| Crystal | Symmetry | Method | Result | experiment |
|---|---|---|---|---|
| SrRh$_{2}$B$_{2}$ | Fddd | DFT-r2SCAN | highest mode slope 7.8 cm-1/GPa; highest mode Gruneisen parameter 1.59; least Gruneisen parameter of modes from 50 cm-1 0.38; bulk modulus 151 GPa | - |
| olivine-type NaTmGeO$_{4}$ | - | DFT-r2SCAN | highest mode slope 4.8 cm-1/GPa; highest mode Gruneisen parameter 0.59; least Gruneisen parameter of modes from 50 cm-1 -0.2; bulk modulus 103 GPa | - |
| beta1-PdZn | - | DFT-r2SCAN | highest mode slope 3.4 cm-1/GPa; highest mode Gruneisen parameter 2.62; least Gruneisen parameter of modes from 50 cm-1 2.61; bulk modulus 160 GPa | - |
| calcite-type chromium orthoborate | - | r2SCAN+U | highest mode slope 4.1 cm-1/GPa; highest mode Gruneisen parameter 0.67; least Gruneisen parameter of modes from 50 cm-1 -0.05; bulk modulus 207 GPa | - |
| MnCr$_{3}$Se$_{8}$ | R$\bar{3}$m | r2SCAN+rVV10 | highest mode slope 4.8 cm-1/GPa; highest mode Gruneisen parameter 0.72; least Gruneisen parameter of modes from 50 cm-1 0.5; bulk modulus 40 GPa | - |
| Cu$_{2}$SiSe$_{3}$ | Cc | DFT-r2SCAN | highest mode slope 6.1 cm-1/GPa; highest mode Gruneisen parameter 1.03; least Gruneisen parameter of modes from 50 cm-1 -1.0; bulk modulus 72 GPa | - |
| BaZn$_{2}$Al$_{2}$ | I4/mmm | DFT-r2SCAN | highest mode slope 6.2 cm-1/GPa; highest mode Gruneisen parameter 1.50; least Gruneisen parameter of modes from 50 cm-1 1.3; bulk modulus 54 GPa | - |
| Ti$_{2}$ZnN | P6$_{3}$/mmc | DFT-r2SCAN | highest mode slope 4.4 cm-1/GPa; highest mode Gruneisen parameter 1.09; least Gruneisen parameter of modes from 50 cm-1 0.6; bulk modulus 152 GPa | - |
| ZrTaO$_{4}$ | P2$_{1}$/c | DFT-r2SCAN | highest mode slope 5.6 cm-1/GPa; highest mode Gruneisen parameter 2.03; bulk modulus 233 GPa | - |
| stibioclaudetite (SbAsO$_{3}$) | - | r2SCAN+rVV10 | highest mode slope 1.5 cm-1/GPa; highest mode Gruneisen parameter 0.04; least Gruneisen parameter of modes from 50 cm-1 -0.24; bulk modulus 24 GPa | - |
| CuInCr4Se8 | F-43m | DFT-r2SCAN | highest mode slope 5.6 cm-1/GPa; highest mode Gruneisen parameter 1.44; least Gruneisen parameter of modes from 50 cm-1 -0.2; bulk modulus 75 GPa | - |
| SrSc$_{2}$S$_{4}$ | Pnma | DFT-r2SCAN | highest mode slope 4.5 cm-1/GPa; highest mode Gruneisen parameter 0.91; least Gruneisen parameter of modes from 50 cm-1 0.2; bulk modulus 75 GPa | - |
| cubic Laves phase YCo2 | Fd-3m | DFT-r2SCAN | highest mode slope 5.6 cm-1/GPa; highest mode Gruneisen parameter 2.66; least Gruneisen parameter of modes from 50 cm-1 0.57; bulk modulus 117 GPa | - |
| Ag$_{2}$GeS$_{3}$ | Cmc2$_{1}$ | DFT-r2SCAN | highest mode slope 7.2 cm-1/GPa; highest mode Gruneisen parameter 0.97; least Gruneisen parameter of modes from 50 cm-1 0.8; bulk modulus 56 GPa | - |
| MnFe$_{2}$Co$_{3}$ | P4/mmm | DFT-r2SCAN | highest mode slope 2.4 cm-1/GPa; highest mode Gruneisen parameter 1.49; least Gruneisen parameter of modes from 50 cm-1 1.4; bulk modulus 205 GPa | - |
| GdLuO$_{3}$ | Pnma | DFT-r2SCAN | highest mode slope 4.2 cm-1/GPa; highest mode Gruneisen parameter 1.03; least Gruneisen parameter of modes from 50 cm-1 -5.3; bulk modulus 157 GPa | - |
| shandite-type Co$_{3}$In$_{2}$S$_{2}$ | - | DFT-r2SCAN | highest mode slope 4.4 cm-1/GPa; highest mode Gruneisen parameter 0.95; least Gruneisen parameter of modes from 50 cm-1 0.73; bulk modulus 87 GPa | - |
| antiperovskite Ba$_{3}$SnO | Pm$\bar{3}$m | r2SCAN+rVV10 | highest mode slope 9.1 cm-1/GPa; highest mode Gruneisen parameter 2.19; least Gruneisen parameter of modes from 50 cm-1 1.1; bulk modulus 42 GPa | - |
| half-Heusler DyNiSb | - | DFT-r2SCAN | highest mode slope 3.6 cm-1/GPa; highest mode Gruneisen parameter 2.10; least Gruneisen parameter of modes from 50 cm-1 1.7; bulk modulus 101 GPa | - |
| molybdenum sulfoselenide (MoSeS) | P$\bar{3}$m1 | r2SCAN+rVV10 | highest mode slope 4.2 cm-1/GPa; highest mode Gruneisen parameter 0.32; least Gruneisen parameter of modes from 50 cm-1 0.14; bulk modulus 35 GPa | - |
| α-SnSe | Pnma | r2SCAN+rVV10 | highest mode slope 0.5 cm-1/GPa; highest mode Gruneisen parameter 0.07; least Gruneisen parameter of modes from 50 cm-1 -0.8; bulk modulus 29 GPa | bulk modulus = 31.1 GPa (alpha-SnSe, GeS type, orthorhombic Pnma, synchrotron powder XRD in DAC) |
| Zn2TeSe | I-42d | r2SCAN+rVV10 | highest mode slope 7.2 cm-1/GPa; highest mode Gruneisen parameter 1.99; least Gruneisen parameter of modes from 50 cm-1 -1.4; bulk modulus 59 GPa | - |
| LaInO | P4/nmm | DFT-r2SCAN | highest mode slope 8.5 cm-1/GPa; highest mode Gruneisen parameter 1.14; least Gruneisen parameter of modes from 50 cm-1 0.56; bulk modulus 57 GPa | - |
| PrZn$_{2}$ | Imma | DFT-r2SCAN | highest mode slope 4.9 cm-1/GPa; highest mode Gruneisen parameter 1.50; least Gruneisen parameter of modes from 50 cm-1 0.4; bulk modulus 54 GPa | - |
| Ti$_{8}$C$_{5}$ | R$\bar{3}$m | DFT-r2SCAN | highest mode slope 4.4 cm-1/GPa; highest mode Gruneisen parameter 1.13; least Gruneisen parameter of modes from 50 cm-1 0.59; bulk modulus 179 GPa | - |
| MgCdTe2 | Pmc21 | r2SCAN+rVV10 | highest mode slope 9.1 cm-1/GPa; highest mode Gruneisen parameter 1.42; least Gruneisen parameter of modes from 50 cm-1 -1.3; bulk modulus 40 GPa | - |
| Mg3In | P63/mmc | DFT-r2SCAN | highest mode slope 9.4 cm-1/GPa; highest mode Gruneisen parameter 1.65; least Gruneisen parameter of modes from 50 cm-1 1.3; bulk modulus 44 GPa | - |
| AgCd$_{2}$GaO$_{4}$ | I$\bar{4}$2m | DFT-r2SCAN | highest mode slope 5.4 cm-1/GPa; highest mode Gruneisen parameter 0.81; least Gruneisen parameter of modes from 50 cm-1 -2.9; bulk modulus 97 GPa | - |
| CoAl$_{2}$Si$_{2}$ | C2/m | DFT-r2SCAN | highest mode slope 4.9 cm-1/GPa; highest mode Gruneisen parameter 1.48; least Gruneisen parameter of modes from 50 cm-1 1.2; bulk modulus 133 GPa | - |